Computed values

When Si₀.₃₂B₀.₅₃C₀.₁₅ glass (2.195 g/cm3) is calculated with r2SCAN+rVV10 (remark: a learned potential made the glass), the E is 166.336 GPa, the mean bond length is 1.925 Å, the formation energy E_f is 0.367 eV atom⁻¹ and the hydrostatic stress (compression positive) is -7.053 GPa.
We ran r2SCAN+rVV10 on Be4Si2CN4 (space group I-4m2) and found that its cell volume per atom is 8.0 Å³/atom.
When Cd₂MgSn (space group #123) is calculated with BEEF-vdW, the density of states within about 0.2 eV of the Fermi energy is 0.434 states/eV per atom.
When GeHgSe (space group #31) is calculated with r2SCAN+rVV10, the heat of formation is -0.09 eV atom⁻¹.
When BeCuPt₂ (space group #123) is calculated with r²SCAN, the mass density is 15.50 g cm⁻³, the energy relative to competing phases is 0 meV per atom, the cohesive energy is 5.26 eV atom⁻¹ and the Fermi-level density of states is 0.32 per eV per atom.
We ran r2SCAN+rVV10 with HSE06 band edges on a N-on-F antisite defect in F₂NP (space group #36) (at the chemical potential limit most favorable to the defect) and found that its midgap formation energy is 4.25 eV.
We ran a hybrid's calculation of manganese's light (HSE06 ΔSCF on r2SCAN+U's structure, scaled to measurement) on low-pressure BMg₃N₃ and found that its Mn²⁺ photoluminescence (PL) energy is 2.05 eV.
When Ti3PtAl2C (space group Fd-3m) is calculated with r²SCAN, the reflectivity for light of wavelength 450 nm is 41 %, the reflectivity for light of wavelength 550 nm is 46 %, the reflectivity for light of wavelength 633 nm is 54 % and the reflectivity for light of wavelength 650 nm is 54 %.
When FeMo₈ (space group #139) is calculated with r²SCAN, the shear modulus is 117 GPa, the E is 304 GPa, the Poisson ratio is 0.30, the mass density is 9.93 g cm⁻³, the inverse volume compressibility is 254 GPa and the elastic anisotropy index Aᵁ is 0.08.
We ran r²SCAN on NiSiZr₄ (space group #97) and found that its average Bader charge of Zr is 0.80 e, its average Bader charge of Ni is -1.42 e and its average Bader charge of Si is -1.77 e.
When Ga₃Pd₄Sr₂Y (space group #115) is calculated with r²SCAN, the number of 4d electrons per yttrium atom in filled states is 2.0, the E_F-referenced center of mass of the occupied Y 4d partial DOS is -2.32 eV, the number of 4d electrons per palladium atom in filled states is 9.4, the E_F-referenced center of mass of the occupied Pd 4d partial DOS is -3.33 eV, the number of 4s electrons per gallium atom in filled states is 1.3 and the E_F-referenced center of mass of the occupied Ga 4s partial DOS is -6.44 eV.
We ran PET-MAD-S 1.6 (machine-learned potential) on CMgTi₃ (space group #221) and found that its longitudinal acoustic velocity (polycrystalline average) is 8.458 km/s, its S-wave velocity of the polycrystalline material is 4.823 km/s and its Debye characteristic temperature from elastic data is 642.4 K.
We ran r2SCAN+U on FeGeMn₂O₆ (space group #33) and found that its mass density is 5.12 g cm⁻³ and its energy relative to competing phases is 100 meV per atom.
We ran PBEsol, with HSE06's band energies on chalcopyrite N₂NaP (space group #122) and found that its weighted hole mobility μ(m*_DOS/m_e)^(3/2) is 99 cm2/V·s and its in-plane hole mobility (ab plane of a tetragonal, trigonal or hexagonal crystal) is 5 cm2/V·s.
When La₂O₃-Al₂O₃-HfO₂-SiO₂ glass (26 mol% HfO₂, 21.4 mol% Al₂O₃ and 21.4 mol% SiO₂, balance La₂O₃) is calculated with r2SCAN+rVV10 (remark: a learned potential made the glass), the specific heat capacity in the harmonic approximation at 100 K is 0.169 J/(g K), the specific heat capacity in the harmonic approximation at 150 K is 0.247 J/(g K), the specific heat capacity in the harmonic approximation at 200 K is 0.308 J/(g K), the specific heat capacity in the harmonic approximation at 250 K is 0.354 J/(g K), the specific heat capacity in the harmonic approximation at 300 K is 0.389 J/(g K) and the specific heat capacity in the harmonic approximation at 400 K is 0.436 J/(g K).
We ran r2SCAN with HSE06 band edges on a Bi vacancy in Ag₂BiSbSe₄ (space group #74) (at the chemical potential limit most favorable to the defect) and found that its formation energy in the 0 charge state with the Fermi level at the valence band maximum is 0.46 eV, its formation energy in the -1 charge state with the Fermi level at the valence band maximum is 0.46 eV, its formation energy in the -2 charge state with the Fermi level at the valence band maximum is 0.46 eV and its formation energy in the -3 charge state with the Fermi level at the valence band maximum is 0.47 eV.